DFT results

Task: estimate the r2SCAN result for B3PAs2 (Imm2, no. 44) (+2.4% isotropic strain within the (100) plane).
Answer: theoretical direct band gap 1.903 eV

Task: estimate the HSE06@PBE result for a 2D slab of MoWTe4 (C2/m, no. 12) (number of layers: 2).
Answer: theoretical direct band gap 1.510 eV

Task: estimate the PBEsol result for WCr2Si6 (C222).
Answer: theoretical direct band gap 0.416 eV

Q: What does GW (G0W0 from PBE) give for beta-H2CdO2?
A: The theoretical direct band gap is 3.829 eV.

Task: estimate the revPBE result for rutile HfO2 (P42/mnm) (+2% uniaxial strain along [110]).
Answer: theoretical direct band gap 4.081 eV
Experimentally, unstrained HfO2 (phase not stated) has a smallest direct gap of 5.9 eV.

Task: estimate the PBE0@PBE result for rock-salt KCl.
Answer: theoretical direct band gap 7.370 eV
Experimentally, it has a band gap of 8.5 eV (NaCl type).

Q: What does PBE+rVV10L give for NaNbO3 (R3m) (-0.8% uniaxial strain along [0001])?
A: The theoretical direct band gap is 3.387 eV.
Experimentally, unstrained NaNbO3 (Pbcm) has a smallest direct gap of 4.45 eV (295 K, spectroscopic ellipsometry).

Q: What does GW (G0W0 from PBE) give for zinc-blende InP (+1.5% isotropic strain within the (111) plane)?
A: The theoretical direct band gap is 0.919 eV.
Measurements on unstrained InP (zinc blende, F-43m) find a band gap of 1.34 eV (300 K).

Q: What does HSE06@PBE give for a 2D slab of CdPSe3 (isotropic in-plane strain of +1%)?
A: The theoretical direct band gap is 2.542 eV.

Task: estimate the HSE06@PBE result for Hf2BiKO6 (C2/m, no. 12).
Answer: theoretical direct band gap 4.396 eV

Q: What does HSE06@PBE give for In2Al8P5Sb5 (Cm) (+4.5% uniaxial strain along [010])?
A: The theoretical direct band gap is 1.249 eV.

Task: estimate the HSEsol result for a 2D slab of ScSbSe2Te.
Answer: theoretical direct band gap 1.020 eV